Calculated properties

Formula & Symmetry & Case & experiment & Method & Remark & Result \\
\hline
LaCuZnP2 & P3m1 & - & - & r²SCAN + SOC & The undoped crystal's own electrons and holes change the coefficient by 10 μV/K or more up to 10¹⁸ per cm³ at 300 K, up to 10¹⁹ at 600 K and up to 10²⁰ at 900 K, and the second set's often at heavier doping and lower temperature too. Those values, of which some even have their sign reversed, hang on the gap, and on giving electrons and holes the same relaxation time. r2SCAN usually makes a gap too narrow. HSE06 gives these bands a gap of 0.48 eV & undoped Seebeck coefficient with scattering by density of states (300 K) 64 μV/K; undoped Seebeck coefficient with scattering by density of states (600 K) 16 μV/K; undoped Seebeck coefficient with scattering by density of states (900 K) -2 μV/K \\
Al2 Ga1 Zr1 & I4/mmm & at 15 gigapascals & - & SCAN & - & volume 16 Å³/atom \\
MnZrO3 & R-3 & - & - & r²SCAN+U & - & Neel temperature 11 K; mean field temperature 28 K; Curie Weiss temperature -57 K \\
BaCu6Ge2S8 & Pbcm & Cu vacancy, site 8e at 0.44 0.59 0.55, in the growth that favours it most & - & r²SCAN with HSE06 band edges & - & formation energy with Fermi level in mid gap 0.14 eV \\
Co2 Fe3 Ga3 & R3m & - & - & r²SCAN + SOC & - & spin magnetisation 1.20 T \\
Magnéli phase V$_4$O$_7$ & - & - & formation enthalpy -2692 kJ/mol, or -2.536 eV/atom (powder, 298.15 K, combustion calorimetry) & optB88-vdW & - & energy of formation -2.6 eV/atom \\
Rb1 Sc1 Se2 & P$\bar{3}$m1 & - & - & GGA-PBEsol & - & theoretical band gap 1.3 eV \\
Al2 Cu2 Se3 Te1 & C2 & (110) slab, Se-terminated, with Al beneath, from the bulk band edges & - & HSE & - & surface electron affinity 3.7 eV \\
Ag1 Au2 Pd1 Sn6 & P2$_1$/c & - & - & r²SCAN & - & plasma frequency 4.19 eV; rms Fermi velocity 6.22 ×10⁵ m/s; resistivity times mean free path 18.9 ×10⁻¹⁶ Ω m²; lowest plasma frequency 4.08 eV; highest plasma frequency 4.35 eV; resistivity times mean free path along best axis 17.3 ×10⁻¹⁶ Ω m² \\
argutite (GeO$_2$) & - & F$_{O}$-Sb$_{Ge}$ pair & - & PBE0 & - & binding energy (positive if they attract) (F_O(+1) + Sb_Ge(+1) → F_O–Sb_Ge(+2)) -0.77 eV \\
C1 Ni1 Ti3 & Cmcm & - & - & r²SCAN & - & unscreened plasma energy of free electrons 2.69 eV; least unscreened plasma energy over polarisations 1.73 eV; lowest plasmon 15.42 eV; plasmonic quality −ε1/ε2 at 633 nm 0.15; sunlight absorbed by an opaque piece 44 %; daylight through a 10 nm film 31 % \\
β-Ga2O3 & C2/m & Hf on Ga's site next to Sn on Ga's site & - & PBE0 & at or just beyond a band edge in HSE06 & transition level above valence band (+2/0) 4.70 eV; transition level below conduction band (+2/0) 0.20 eV \\
Al8 La3 Pd3 & Immm & - & - & r²SCAN & - & unscreened plasma energy of free electrons 2.53 eV; least unscreened plasma energy over polarisations 2.18 eV; lowest plasmon 13.44 eV; plasmonic quality −ε1/ε2 at 633 nm 0.08; sunlight absorbed by an opaque piece 41 %; daylight through a 10 nm film 19 % \\
Co3 Hf1 P2 & C2/m & - & - & r²SCAN & - & mean Bader basin volume (Hf) 12.4 Å³; mean Bader basin volume (Co) 10.6 Å³; mean Bader basin volume (P) 14.0 Å³ \\
PtAg2Au4 & C2/m & - & - & HSE & - & theoretical band gap 0.0 eV \\
Na$_3$VO$_2$(HIO$_6$)·5H$_2$O & P$\bar{1}$ & - & - & r²SCAN+rVV10 shifted to the HSE06 gap & - & refractive index at 589 nm (at 35° from c) 1.69; refractive index at 589 nm (at 9° from b) 1.70; refractive index at 589 nm (at 27° from a) 1.75 \\